First-principles data

compound	symmetry	system	functional	remark	result	experiment
Na₂BaPa₂O₇	I4/mmm, #139	-	HSE06	-	calculated Eg^dir 5.12 eV; calculated fundamental gap including spin–orbit effects 4.58 eV; calculated min. direct gap (incl. SOC) 4.59 eV	-
Cu₂Cr₃TaS₈ (10-11) surface	R-3m, #166	top layer Cr, then Cu	r2SCAN	-	work function Φ 3.48 eV	-
Na₅AgGe₂S₇	C2/c, #15	-	HSE06	-	calculated Eg^dir 2.94 eV; calculated fundamental gap including spin–orbit effects 2.93 eV	-
KNa2BiBr6	R3	+0.8% biaxial strain in the (0001) plane	HISS	without LO-TO splitting	top zone-centre optical mode 166 cm⁻¹	-
YMnGeO₅	P-1, #2	-	r2SCAN+U	-	Y root mean square displacement (1D RMSD) at 298 K 0.074 Å; Mn root mean square displacement (1D RMSD) at 298 K 0.066 Å; Ge root mean square displacement (1D RMSD) at 298 K 0.064 Å; O root mean square displacement (1D RMSD) at 298 K 0.085 Å	-
MgCo6Ge6	P6/mmm	-	r2SCAN	-	modulus of rigidity 102 GPa; Young's modulus 256 GPa; negative ratio of transverse to axial strain 0.26; D_calc 8.13 g/cm^3; inverse volume compressibility 174 GPa; universal anisotropy 0.32	-
GdMgCu	P-62m, #189	-	r2SCAN	-	gadolinium 5d occupation number per atom 2.5; DOS-weighted average of E − EF over occupied Gd 5d states -1.71 eV; gadolinium 4f occupation number per atom 7.0; DOS-weighted average of E − EF over occupied Gd 4f states -5.56 eV; copper 3d occupation number per atom 9.7; DOS-weighted average of E − EF over occupied Cu 3d states -3.12 eV	-
Ni₂SnSb	P-6m2, #187	+1.2% (0001) biaxial strain	r2SCAN	-	in-plane ρλ product 7.987 10⁻¹⁶ Ω m²; ρλ figure of merit for c-axis transport 17.30 10⁻¹⁶ Ω m²; strain energy 2.939 meV/atom; mean in-plane stress σ∥ (positive = tensile) 2.476 GPa	-
Al2Si	P-3m1	-	r2SCAN	-	ΔEf 0.21 eV/atom	-
TiPt₁₂Zn₃	P4/mmm, #123	-	r2SCAN	-	R at λ = 450 nm 62 %; R at λ = 550 nm 66 %; R at λ = 633 nm 66 %; R at λ = 650 nm 66 %	-
chalcopyrite copper indium disulfide	I-42d, #122	r²SCAN-relaxed geometry	B3LYP	-	calculated Eg^dir 1.45 eV	band gap 1.53 eV (chalcopyrite, 300 K)
Nb₃P	I-4, #82	-	r2SCAN	-	elastic stiffness constant C11 287 GPa; elastic stiffness constant C12 176 GPa; elastic stiffness constant C13 153 GPa; elastic stiffness constant C33 312 GPa; elastic stiffness constant C44 75.9 GPa; elastic stiffness constant C66 113 GPa	-
V5Se4	I4/m	-	PBEsol	-	elastic modulus C33 215.1 GPa; elastic modulus C44 89.95 GPa; Hill-averaged Poisson ratio 0.262; polycrystalline longitudinal elastic wave velocity vl 5.699 km s⁻¹; aggregate shear-wave velocity VS 3.237 km s⁻¹; elastic-constant Debye temperature TD 431.3 K	-
Co₂Ni₂Pt	C2/m, #12	-	r2SCAN	-	Ni quadrupolar coupling constant CQ (absolute value) 2.05 MHz; highest NQR transition frequency for Ni 1.07 MHz	-
K₃Al₂As₃	P2₁/m, #11	germanium on the arsenic site, on the 2e position, fractional coordinates 0.31, 0.25, 0.47	r2SCAN+rVV10 with HSE06 band edges	-	number of unpaired electrons (q = +1) 0.00; number of unpaired electrons (q = 0) 1; number of unpaired electrons (q = -1) 0.00	-
rocksalt scandium(III) nitride	-	uniaxial strain ∥ [111]: +3%	SOGGA	-	mean atomic volume 11.3 A^3/atom	unstrained ScN (Fm-3m): volume 10.94 Å³/atom (diffraction)
ScFe₆Ge₆ (0001) surface	P6/mmm, #191	top layer 2 Ge, then Ge	r2SCAN	-	work function Φ 5.04 eV	-
TeF6	Pnma	-	r2SCAN+rVV10	-	mean atomic volume 13.7 A^3/atom	-
amorphous LaO (atomic ratio La:O = 40:60)	-	indium on the lanthanum site, site-averaged	HSE06	this method missed its lab check; a learned potential made the glass	vertical charge transition level above the VBM, charge -2 to -1 1.47 eV; EC − Et, vertical transition -2 → -1 3.25 eV	-
monoclinic hafnium(IV) oxide	-	complex of strontium on the hafnium site and zirconium on the hafnium site	PBE0	-	Eb (positive = bound) for Sr(Hf) (q = -1) + Zr(Hf) (q = 0) ⇌ (Sr(Hf)-Zr(Hf)) (q = -1) 0.05 eV; Eb (positive = bound) for Sr(Hf) (q = -2) + Zr(Hf) (q = 0) ⇌ (Sr(Hf)-Zr(Hf)) (q = -2) 0.05 eV	-
Cs₂Y₂PaS₆	C2/m, #12	-	r2SCAN+rVV10	-	magnetization 0.034 T	-
YAl₃N₄	Cm, #8	nitrogen antisite on the aluminum site, Wyckoff site 2a, x = 0.75, y = 0, z = 0.41	HSE06	further charges may be stable	E(+/0) - E_VBM 1.13 eV; E_CBM - E(+/0) 2.60 eV; E(0/2−) - E_VBM 2.42 eV; E_CBM - E(0/2−) 1.32 eV; E(2−/3−) - E_VBM 2.89 eV; E_CBM - E(2−/3−) 0.85 eV	-
SrHfRh	P4/nmm, #129	-	r2SCAN	-	ρ × λ (worst axis) 53.2 ×10⁻¹⁶ Ω m²	-
Ag₂ZnPbO₄	I-4, #82	-	SevenNet-0 (machine-learned potential)	-	lowest optical-branch frequency at the BZ center (negative for an imaginary mode) 32.37 cm⁻¹	-
Fe₇Co	R-3m, #166	-	r2SCAN	-	D_calc 8.06 g/cm^3; energy relative to competing phases 7 meV/atom; cohesive energy (E_coh) 4.73 eV/atom; density of states at the Fermi level 0.60 per eV per atom	-
TiCoCu	I4mm, #107	under an applied pressure of 5 GPa	r2SCAN	-	cell parameter a 3.039 Å; c-axis length 8.043 Å; D_calc 7.615 g/cm^3; average nearest-neighbor distance ⟨dNN⟩ 2.504 Å; shortest center-to-vertex distance in the Cu coordination polyhedron 2.531 Å; maximum first-shell Cu–neighbour separation r_max 2.685 Å	-
SnSbTe3	P21/m	-	r2SCAN+rVV10	-	ωp 2.95 eV; √⟨v_F²⟩ 4.90 ×10⁵ m/s; ρ0 × λ 29.5 ×10⁻¹⁶ Ω m²; minimum plasma frequency 2.82 eV; largest principal plasma frequency 3.15 eV; resistivity–mean free path product along the best axis 26.9 ×10⁻¹⁶ Ω m²	-
GeSe₂ (germanium(IV) selenide)	Ibam, #72	-	r2SCAN+rVV10	-	calculated Eg^dir 1.27 eV	GeSe2 (P21/c): band gap 2.5 eV (crystalline)
Th₄UO₁₀	R-3m, #166	-	HSE06	-	largest unsigned sphere-projected magnetic moment among uranium sites 1.75 μ_B	-
Sb₂OSe₂	C2/m, #12	-	r2SCAN+D3(BJ)	-	lowest optical-branch frequency at the BZ center (negative for an imaginary mode) 36.13 cm⁻¹	-
Cu₂MgSiS₄	I-42m, #121	mobile holes (h⁺)	HSE06 with spin–orbit coupling	-	peak relaxation-time-normalized power factor at 300 K with S at least 100 μV K⁻¹ in absolute value 16 ×10¹⁰ W/(m K² s)	-
AgInSiTe₄	I-4, #82	temperature: 900, carriers: electrons, doping: 19	AMSET, without screening, in r2SCAN with spin-orbit coupling	-	AMSET electron drift mobility at T = 900 K 18 cm²/(V s); AMSET thermopower at n = 10¹⁹ cm⁻³ and T = 900 K -446 μV/K; maximum n-type power factor at 900 K (AMSET) 15.5 μW/(cm K²)	-